compound & space group & case & expt. & functional & remark & result \\
\hline
rhombohedral K2Cu3CdF12 & R-3m, no. 166 & - & - & hybrid DFT (HSE06) & - & computed electronic band gap 0.00 eV \\
rhombohedral SmZnPO & R-3m, no. 166 & - & - & DFT (r2SCAN) & without LO-TO splitting & maximum zone-center phonon frequency (no LO-TO splitting) 450 cm-1 \\
MoxW1−xTe2 (x = 0.25)/WSeS bilayer & - & - & - & r2SCAN+rVV10 & - & binding energy E_b 17.6 meV Å⁻²; interlayer distance 3.63 angstrom; interlayer dipole step -0.0948 eV \\
monoclinic Ba2In2Ga & C2/m, no. 12 & - & - & DFT (r2SCAN) & - & density of states at the Fermi energy 0.54 per eV per atom \\
monoclinic Co3Pd4 & C2/m, no. 12 & - & - & DFT (r2SCAN) & - & modulus of elasticity in shear 63 GPa; tensile modulus 169 GPa \\
SrO2 & Cmcm & - & SrO2 (I4/mmm): volume = 13.76 Å³/atom (diffraction) & TM & doubtful: it relaxed to a cell whose proportions differ from the given one's by over 8% & average volume per atom 17.1 Å3/atom \\
MnFe2Pd9 & P4/mmm & - & - & r2SCAN + SOC & - & net spin magnetization 0.92 T \\
Ba2LaNb0.25Bi0.75O6 & C2/m, no. 12 & substitutionally disordered alloy & - & hybrid DFT (HSE06) & - & computed electronic band gap 3.70 eV \\
Na3TiCl7 & Cm & - & - & hybrid DFT (HSE06) & - & computed minimum vertical gap between the valence and conduction bands 2.65 eV; computed band gap with SOC 2.64 eV \\
hexagonal Co2Ge & P63/mmc & - & band gap = 0 eV (hexagonal, metallic, no gap) & DFT (r2SCAN) & - & computed electronic band gap 0.00 eV \\
BaY(BO3)2 & R-3 & - & - & DFT (r2SCAN) & - & unscreened free-carrier plasma energy ħω_p 1.02 eV; minimum unscreened plasma energy over polarizations 0.62 eV; lowest plasmon frequency 0.56 eV; transparency window width above the plasmon energy 0.18 eV; solar absorptance of an opaque sample 90 %; visible transmittance T_vis at a film thickness of 10 nm 98 % \\
monoclinic Ca4GeN4 & P2_1/c, no. 14 & Ge-on-N antisite defect (Ge_N), Wyckoff position 4e at (0.4, 0.52, 0.61) & - & r2SCAN with HSE06 band edges & further charges may be stable & triple donor level (+2/+3) below E_c 2.31 eV; double donor level (+1/+2) above E_v 0.64 eV; double donor level (+1/+2) below E_c 1.81 eV; donor level (0/+1) above E_v 1.10 eV; donor level (0/+1) below E_c 1.36 eV \\
SrIn2Se2S2 & Cccm & at 600 K & - & r2SCAN+rVV10 & - & wavenumber below which modes carry 50% of the heat in a polycrystal with 100 nm grains 39 cm-1; wavenumber below which modes carry 90% of the heat in a polycrystal with 100 nm grains 111 cm-1 \\
tetragonal C12H8CdN2O4S & P-42_1m, no. 113 & - & - & DFT (r2SCAN) & - & r²SCAN bandgap excluding SOC 2.13 eV \\
La6BiSbSe6 & Cm & - & - & DFT (r2SCAN) & - & formation enthalpy -1.99 eV/atom \\
hexagonal TiV2AlC2 & P6_3/mmc, no. 194 & - & - & DFT (r2SCAN) & - & electron-phonon resistivity at 300 K 17.1 uOhm cm \\
orthorhombic RbTiF4 & Cmcm, no. 63 & - & - & r2SCAN+U & - & electron effective mass along the a axis 14 m₀; electron effective mass along the c axis 21 m₀ \\
orthorhombic BaSrAuGe3 & Fmmm, no. 69 & - & - & DFT (r2SCAN) & - & computed band gap with SOC 0.00 eV \\
hexagonal RbHf8Nb3N12 & P-6m2, no. 187 & - & - & DFT (r2SCAN) & - & average volume per atom 12.0 Å3/atom \\
Ca2AlGaN2 & Pmma & - & - & DFT-PBEsol & - & relative energy E_rel (reference: P4mm ordering) 6.268 meV/atom \\
orthorhombic Sr3Mg4In4 & Immm, no. 71 & (0 0 1) facet, terminated by Sr over SrIn2 & - & DFT (r2SCAN) & - & workfunction 2.21 eV \\
tetragonal Ca2Cu4As3P & P-4m2, no. 115 & - & - & DFT (r2SCAN) & - & average interband ε₂ between 800 and 2500 nm 17 \\
tetragonal Ni4Ir3 & I4/mmm, no. 139 & (1 0 3) facet, terminated by a half layer of Ir over Ir and Ni & - & DFT (r2SCAN) & - & Δz of surface Ir (positive away from the slab center) -0.13 angstrom \\
monoclinic Ba3Pt2Bi4 & C2/m, no. 12 & - & - & r2SCAN+rVV10 & - & mean atoms-in-molecules (AIM) basin volume for Ba 28.8 Å3; mean atoms-in-molecules (AIM) basin volume for Pt 32.3 Å3; mean atoms-in-molecules (AIM) basin volume for Bi 37.1 Å3 \\